Calculated properties

CHGNet 0.3.0 (machine-learned potential) predicts that RuCs2F6 (P-3m1) has a C44 of 6.42 GPa, a Poisson's ratio (Voigt–Reuss–Hill average) of 0.320, a vL (polycrystal) of 2.423 km/s, an aggregate shear-wave velocity VS of 1.248 km/s and an elastic Debye temperature θD of 154.4 K.

r²SCAN+rVV10 and r²SCAN predicts that Ba3Se2S (C2/c) has a Fröhlich polaron coupling constant for holes of 2.86, a hole polaron binding energy of 74 meV, a hole polaron effective mass of 1.4 m₀ and an average energy of the polar longitudinal-optic modes of 25 meV.

r²SCAN+rVV10 predicts that YGeTe3 (C2/m) has a bulk modulus of 30 GPa.

DFT (r2SCAN) predicts that Fe0.74Si0.13B0.09Zr0.03Cu0.01 metallic glass (remark: a learned potential made the glass; this method failed its lab check) has a phonon thermal conductivity at room temperature of 0.91 W/m-K.

PET-OMat-S+D3(BJ) (machine-learned potential) gives In3Ga2Al2P7 (R3m) a minimum optical phonon frequency ω_min at the Γ point (imaginary modes negative) of 34.26 cm-1, an average κL at room temperature of 25.98 W/m-K, a lattice thermal conductivity perpendicular to the c axis at room temperature of 30.27 W/m-K, a c-axis κ_lat at room temperature of 17.42 W/m-K and an isotopically pure lattice thermal conductivity κ_pure at room temperature, averaged over x, y and z of 26.37 W/m-K.

DFT (r2SCAN) gives the (100) surface of ThB12 (Fm-3m) a γ_surf of 2.87 J/m2.

r²SCAN+rVV10 predicts that KCu2F6 (Ima2) has a largest local moment of 0.98 μ_B, a saturation magnetisation μ_0M_s of 0.00 T, an absolute value of the spin polarization at EF of 4 % and an E(lowest non-FM order) − E(FM) of -51 meV per magnetic atom.

r²SCAN+U gives GaCrB2O6 (R-3) a VB effective density of states at room temperature of 5.6e+20 cm⁻³, a separation of the two highest valence bands in the VBM spin channel of 0.33 eV and an energy spacing ΔE between the α- and β-spin valence-band tops of 0.79 eV.

DFT (r2SCAN) predicts that FeCa2N2 (C2/m) (at 300 K) has a frequency ω at which the normalized cumulative κL reaches 50% of 80 cm-1 and a frequency ω at which the normalized cumulative κL reaches 90% of 178 cm-1.

DFT (r2SCAN) gives Ca2MgIn5 (I4/mmm) a bulk modulus of 43 GPa.

DFT (r2SCAN) gives Hf2SrS4 (Cmcm) an unscreened plasma frequency of 2.08 eV, an rms Fermi velocity ⟨v_F²⟩^(1/2) of 3.53 ×10⁵ m/s, a product of electrical resistivity ρ and carrier mean free path λ of 44.8 ×10⁻¹⁶ Ω m², a minimum plasma frequency of 1.18 eV, a maximum Drude plasma frequency of 2.72 eV and a best-axis ρλ of 32.7 ×10⁻¹⁶ Ω m².

DFT (r2SCAN) predicts that ordered La3In0.5Al0.5 (P4/mmm) has a net magnetization of 0.14 Bohr magnetons per atom.

DFT (r2SCAN) gives GaAu4Mg5 (P4/mmm) a volume of 17.7 Å³ per atom.

hybrid DFT (HSE06) predicts that half-Heusler IrNbGe has a bulk modulus of 215 GPa.

r²SCAN with HSE06 band edges gives interstitial O in Pb2(BO3)Br (P321) (remark: further charges may be stable) a (0/−) acceptor level above the valence band of 1.21 eV, a (0/−) acceptor level below the conduction band of 3.07 eV, a (−/2−) double acceptor level above the valence band of 1.38 eV and a (−/2−) double acceptor level below the conduction band of 2.91 eV.

r²SCAN+rVV10 predicts that BeBa2As2 (Ibam) has a computed band-gap energy of 0.74 eV.

r²SCAN+rVV10 shifted to the HSE06 gap predicts that C12H24S4 (P21) has a long-wavelength limit of the optical refractive index n∞ of 1.71, an ε_inf of 2.91, a 589 nm refractive index of 1.73, a Δn(λ → ∞) of 0.054, a Δn(589 nm) of 0.057 and an Abbe no. of 47.

DFT (r2SCAN) predicts that OsB2 (P63/mmc) has a resistivity ρ at 300 K of 47.0 μΩ·cm. As measured, OsB2 (orthorhombic, Pmmn) has a resistivity of 36 μΩ cm (ceramic, 300 K, four-probe ac resistivity).

DFT (r2SCAN) predicts that CoMoTi2 (Fm-3m) has a volume of 14.2 Å³ per atom.

DFT (r2SCAN) gives NiTa4Si (I422) a per-atom electron population of the occupied Ta(5d) states of 4.0, a barycentre of the filled part of the Ta 5d band referenced to the Fermi energy of -2.19 eV, a per-atom electron population of the occupied Ni(3d) states of 8.7, a barycentre of the filled part of the Ni 3d band referenced to the Fermi energy of -2.66 eV, a per-atom electron population of the occupied Si(3p) states of 3.0 and a barycentre of the filled part of the Si 3p band referenced to the Fermi energy of -3.99 eV.

DFT (r2SCAN) predicts that Ru5Y2GeSi2 (P4/mbm) has an electric field gradient Vzz at Si of -0.60 ×10²¹ V/m² and a silicon electric field gradient (EFG) asymmetry parameter of 0.28.

a hydrogen-like model (on r²SCAN's band mass) predicts that interstitial As in zinc-blende InSb (F-43m) (remark: a hydrogen-like estimate) has a donor energy level below the bottom of the conduction band of 0.00 eV and a depth ΔE of the deepest defect level from the closer of Ec and Ev of 0.00 eV.

DFT (r2SCAN) predicts that FeRh2Ir (Cmmm) has an electronic density of states N(EF) with SO coupling of 0.87 per eV per atom and an E_coh (SOC) of 5.50 eV per atom.

DFT (r2SCAN) predicts that NiCoLaSi2 (I-4m2) (remark: metallic, and in good metals electrons carry most of the heat) has a B/G of 1.49, a longitudinal sound velocity of 6.00 km/s, a transverse elastic wave velocity vt of 3.57 km/s, an average sound velocity of 3.95 km/s, a θ_Debye of 464 K and a minimum phonon thermal conductivity of 1.1 W/m-K.